{"compound": "KOsP", "space_group": "P4/nmm, tetragonal", "method": "HSE06", "calculated bandgap energy [eV]": 0.00}
{"compound": "SrAu₁₀Bi", "space_group": "Pmmm, orthorhombic", "method": "r2SCAN", "imaginary part of the dielectric constant due to interband transitions at 0.5 eV": 58, "imaginary part of the dielectric constant due to interband transitions at 0.75 eV": 54, "imaginary part of the dielectric constant due to interband transitions at 1 eV": 50, "imaginary part of the dielectric constant due to interband transitions at 1.25 eV": 32, "imaginary part of the dielectric constant due to interband transitions at 1.5 eV": 25, "imaginary part of the dielectric constant due to interband transitions at 2 eV": 14}
{"compound": "Cu₅Ge₂S₇", "space_group": "Cc, monoclinic", "method": "r2SCAN", "cell volume per atom [A^3/atom]": 18.1}
{"compound": "RbZn₂(HPO₄)(PO₄)", "space_group": "P-1, triclinic", "system": "point defect Rbᵢ", "method": "r2SCAN with HSE06 band edges", "remark": "further charges may be stable", "0–0 transition energy for hole capture starting from charge state 0 [eV]": 4.85, "relaxation energy for hole capture in charge state 0 [eV]": 2.88, "mean phonon energy Eph for capture of a hole by the 0 charge state [meV]": 38, "classical hole capture barrier (q = 0) [eV]": 0.33, "luminescence band maximum for radiative capture of a hole by the defect with charge 0 [eV]": 1.96, "PL FWHM (300 K, hole capture, initial charge 0) [eV]": 0.99}
{"compound": "P6/mmm SrAg5(10-10) on R-3m MgCN2(11-20)", "method": "r2SCAN+rVV10", "shortest film–substrate distance [Å]": 2.60, "potential step due to the interface dipole [eV]": 0.31}
{"compound": "Y₂IrAuGa₄", "space_group": "Amm2, orthorhombic", "method": "r2SCAN", "density of states at the Fermi level [per eV per atom]": 0.35}
{"compound": "Ta₅Mn₂₄", "space_group": "I-43m, cubic", "method": "r2SCAN", "bulk modulus B0 [GPa]": 83}
{"compound": "InCrO₂", "space_group": "R-3m, rhombohedral", "system": "+1.5% isotropic strain within the (11-20) plane", "method": "r2SCAN", "lowest zone-center optical phonon frequency (negative if imaginary) [cm^-1]": 69.46}
{"compound": "orthorhombic Gd₂TiO₅", "method": "r2SCAN", "root-mean-square displacement of oxygen atoms along a at 298 K [Å]": 0.094, "O rms displacement from equilibrium along b, ⟨u_b²⟩^(1/2), at 298 K [Å]": 0.081, "298 K rms displacement ⟨u_c²⟩^(1/2) of oxygen atoms [Å]": 0.091}
{"compound": "Li₂NpF₈", "space_group": "I4/mmm, tetragonal", "method": "r2SCAN+U", "depth of the other spin channel's band edge below the valence band maximum [eV]": 0.59, "energy separation between the spin-up and spin-down conduction band minima [eV]": 0.83}
{"compound": "dinickel boride (Ni₂B)", "space_group": "Pnma, orthorhombic", "method": "PBEsol", "cell volume per atom [A^3/atom]": 8.6, "measured": "Ni2B (I4/mcm): volume 8.82 Å³/atom (diffraction)"}
{"compound": "Y₄Ag₃Al", "space_group": "P4/mmm, tetragonal", "method": "r2SCAN", "optical reflectivity R at 450 nm [%]": 41, "optical reflectivity R at 550 nm [%]": 51, "optical reflectivity R at 633 nm [%]": 54, "optical reflectivity R at 650 nm [%]": 54}
{"compound": "RuIr₃Cu₂B₃", "space_group": "Amm2, orthorhombic", "method": "r2SCAN", "ħω_p [eV]": 4.92, "rms band velocity at the Fermi level [×10⁵ m/s]": 5.02, "ρ·λ [×10⁻¹⁶ Ω m²]": 11.4, "minimum unscreened plasma frequency [eV]": 2.33, "largest principal plasma frequency [eV]": 5.80, "ρλ product along the best axis [×10⁻¹⁶ Ω m²]": 8.17}
{"compound": "La₃Ag₄Zn₄", "space_group": "Immm, orthorhombic", "method": "r2SCAN", "C_abs/V of a small sphere in water (400–700 nm) [μm²/μm³]": 34, "C_abs/V of a small sphere in water (700–1350 nm) [μm²/μm³]": 4.2}
{"compound": "monoclinic barium magnesium disilicate", "system": "point defect Ba_Mg", "method": "r2SCAN with HSE06 band edges", "luminescence band width at 300 K for capture of an electron by the defect with charge +1 [eV]": 0.75}
{"compound": "CuMg2GaSe4", "space_group": "I-42m", "system": "holmium-for-copper substitution, Δμ at the growth limit of lowest defect ΔHf", "method": "r2SCAN with HSE06 band edges", "remark": "further charges may be stable", "energy of formation for net charge +2 with the electron chemical potential at the VBM [eV]": -0.25, "energy of formation for net charge 0 with the electron chemical potential at the VBM [eV]": 3.22, "energy of formation for net charge -1 with the electron chemical potential at the VBM [eV]": 6.02, "energy of formation for net charge -2 with the electron chemical potential at the VBM [eV]": 8.36}
{"compound": "PdAu₂Te₄", "space_group": "Imma, orthorhombic", "method": "r2SCAN+rVV10", "optical reflectivity R at 450 nm [%]": 46, "optical reflectivity R at 550 nm [%]": 51, "optical reflectivity R at 633 nm [%]": 54, "optical reflectivity R at 650 nm [%]": 55}
{"compound": "Bi₂Te₂Se₀.₄S₀.₆", "space_group": "R-3m, rhombohedral", "system": "random-alloy phase", "method": "r2SCAN+rVV10", "cell volume per atom [A^3/atom]": 32.3}
{"compound": "Hf₂TiZnN", "space_group": "P4/mmm, tetragonal", "method": "r2SCAN", "EFG Vzz (Hf) [×10²¹ V/m²]": -32.8, "quadrupole asymmetry parameter for hafnium": 0.02, "absolute value of eQV_zz/h at the hafnium nucleus [MHz]": 2674, "maximum hafnium nuclear quadrupole resonance (NQR) frequency [MHz]": 573, "EFG Vzz (Ti) [×10²¹ V/m²]": -11.1, "quadrupole asymmetry parameter for titanium": 0.00}
{"compound": "NiCu₄Ge", "space_group": "P2₁/m, monoclinic", "method": "r2SCAN", "magnetization M [μB per atom]": 0.00}
{"compound": "Hf₂TiNbN₄", "space_group": "P4/mmm, tetragonal", "method": "r2SCAN", "max. atomic moment [Bohr magnetons]": 0.40, "spontaneous magnetization [T]": 0.00, "magnitude of the spin polarization at the Fermi level [%]": 0.00, "ferromagnetic stabilization energy relative to the lowest competing magnetic order [meV per magnetic atom]": -9}
{"compound": "Ca₇Pd₈SnTe₈O₄₈", "space_group": "P-3, trigonal", "method": "r2SCANh", "formation enthalpy [eV atom⁻¹]": -1.42}
{"compound": "BaNi₄Ga₂", "space_group": "P4₂/mnm, tetragonal", "method": "r2SCAN", "smallest nickel–nickel separation d_min [Å]": 2.44, "NN Ni–Ga separation [Å]": 2.47, "NN Ba–Ga separation [Å]": 2.96}
{"compound": "tungsten digermanide (WGe₂)", "space_group": "Pnma, orthorhombic", "method": "r2SCAN", "resistivity at 300 K with current parallel to a [μΩ-cm]": 45, "resistivity ρb at T = 300 K [μΩ-cm]": 30, "resistivity ρc at T = 300 K [μΩ-cm]": 35}